1. monoclinic C6H10CoN2O8 (C2/c): r2SCAN+U+rVV10 bandgap pressure coefficient αP -42.9 meV/GPa, calculated slope of Eg versus the natural logarithm of volume 1.25 eV, calculated volume deformation potential of the minimum direct band gap 0.76 eV, logarithmic derivative of the magnetic moment with respect to volume -0.01, bulk modulus (K) 29.2 GPa
2. α-cristobalite silicon(IV) oxide (P4_12_12): r2SCAN bandgap pressure coefficient αP 136 meV/GPa, calculated slope of Eg versus the natural logarithm of volume -2.05 eV, calculated volume deformation potential of the minimum direct band gap -2.05 eV, bulk modulus (K) 15.1 GPa [expt.: bulk modulus = 16.4 GPa (Hill average of Brillouin-scattering elastic constants)]
3. BiSiTe3 (R-3): r2SCAN+rVV10 bandgap pressure coefficient αP -142 meV/GPa, calculated slope of Eg versus the natural logarithm of volume 2.93 eV, calculated volume deformation potential of the minimum direct band gap 2.93 eV, bulk modulus (K) 20.7 GPa
4. rhombohedral Zr7Ba2O16 (R-3): r2SCAN bandgap pressure coefficient αP 17.3 meV/GPa, calculated slope of Eg versus the natural logarithm of volume -3.23 eV, calculated volume deformation potential of the minimum direct band gap -2.65 eV, bulk modulus (K) 186 GPa
5. triclinic Sr3Te4O11 (P-1): r2SCAN bandgap pressure coefficient αP -30.0 meV/GPa, calculated slope of Eg versus the natural logarithm of volume 1.15 eV, calculated volume deformation potential of the minimum direct band gap 0.69 eV, bulk modulus (K) 38.4 GPa
6. CaYFe2O6 (Pmn21): r2SCAN+U bandgap pressure coefficient αP -18.6 meV/GPa, calculated slope of Eg versus the natural logarithm of volume 3.11 eV, calculated volume deformation potential of the minimum direct band gap 2.76 eV, logarithmic derivative of the magnetic moment with respect to volume 0.23, bulk modulus (K) 167 GPa
7. tetragonal AuI (aurous iodide) (P4_2/ncm): r2SCAN+rVV10 bandgap pressure coefficient αP -201 meV/GPa, calculated slope of Eg versus the natural logarithm of volume 3.58 eV, calculated volume deformation potential of the minimum direct band gap 1.61 eV, bulk modulus (K) 17.8 GPa [expt.: bulk modulus = 18.1 GPa (295 K, synchrotron powder XRD in a diamond-anvil cell to 3.3 GPa)]
8. trigonal VAlInF6 (P312): r2SCAN+U bandgap pressure coefficient αP 120 meV/GPa, calculated slope of Eg versus the natural logarithm of volume -4.73 eV, calculated volume deformation potential of the minimum direct band gap -4.88 eV, logarithmic derivative of the magnetic moment with respect to volume 0.00, bulk modulus (K) 39.4 GPa
9. monoclinic C6H6CaCl2N2O (Pc): r2SCAN+rVV10 bandgap pressure coefficient αP 7.6 meV/GPa, calculated slope of Eg versus the natural logarithm of volume -0.11 eV, calculated volume deformation potential of the minimum direct band gap -0.10 eV, bulk modulus (K) 14.4 GPa
10. Pb8Cd(BO3)6 (R-3): r2SCAN bandgap pressure coefficient αP -111 meV/GPa, calculated slope of Eg versus the natural logarithm of volume 4.43 eV, calculated volume deformation potential of the minimum direct band gap 4.08 eV, bulk modulus (K) 40.0 GPa
11. monoclinic GaAgTeS (Cc): r2SCAN+rVV10 bandgap pressure coefficient αP 62.7 meV/GPa, calculated slope of Eg versus the natural logarithm of volume -3.62 eV, calculated volume deformation potential of the minimum direct band gap -3.62 eV, bulk modulus (K) 57.8 GPa
12. orthorhombic LaOS (Cmce): r2SCAN bandgap pressure coefficient αP 7.8 meV/GPa, calculated slope of Eg versus the natural logarithm of volume -0.72 eV, calculated volume deformation potential of the minimum direct band gap -1.18 eV, bulk modulus (K) 92.5 GPa